{"compound": "Ti", "space_group": "P6/mmm", "system": "-1% uniaxial strain along [1-100]", "method": "PBEsol", "density of states within about 0.2 eV of the Fermi energy [states/eV per atom]": 0.946, "average band velocity magnitude at E_F [10⁵ m/s]": 2.335, "Drude plasma energy ħω_p averaged over directions [eV]": 3.319, "orientationally averaged ρλ figure of merit [10⁻¹⁶ Ω m²]": 13.70, "strain energy [meV atom⁻¹]": 0.890, "axial stress under uniaxial loading (tensile positive) [GPa]": -1.651, "lab value": "unstrained Ti (P63/mmc): plasma energy 2.52 eV (Drude fit by eye to infrared optical constants)"}
{"compound": "InBP₂", "space_group": "P3m1", "system": "on the lattice of GaBP2", "method": "PBE", "density of states within about 0.2 eV of the Fermi energy [states/eV per atom]": 0.147}
{"compound": "orthorhombic PtSi", "method": "r²SCAN", "density of states within about 0.2 eV of the Fermi energy [states/eV per atom]": 0.208}
{"compound": "NaAu₂Sb", "space_group": "Fm-3m", "method": "PBEsol", "density of states within about 0.2 eV of the Fermi energy [states/eV per atom]": 0.320, "average band velocity magnitude at E_F [10⁵ m/s]": 7.730, "c11 [GPa]": 78.74, "c12 [GPa]": 78.82, "c44 [GPa]": 38.39}
{"compound": "LuCu₂Si₂", "space_group": "I4/mmm", "system": "on the lattice of CaCu2Si2", "method": "r²SCAN", "density of states within about 0.2 eV of the Fermi energy [states/eV per atom]": 0.230}
{"compound": "NbS₂", "system": "two-dimensional structure, two layers, turned 180°, S over a hollow", "method": "LDA", "density of states within about 0.2 eV of the Fermi energy [states/eV per atom]": 0.825, "bilayer binding energy [J/m²]": 0.426}
{"compound": "TiNbCP", "space_group": "P4/mmm", "method": "PBE", "density of states within about 0.2 eV of the Fermi energy [states/eV per atom]": 0.510, "average band velocity magnitude at E_F [10⁵ m/s]": 5.838, "Hill-averaged shear modulus G_H [GPa]": 124.3, "Hill-averaged Young's modulus [GPa]": 308.1, "c11 [GPa]": 373.1, "c13 [GPa]": 68.82}
{"compound": "LaAuGe", "space_group": "P6₃mc", "method": "PBEsol", "remark": "doubtful", "density of states within about 0.2 eV of the Fermi energy [states/eV per atom]": 0.177}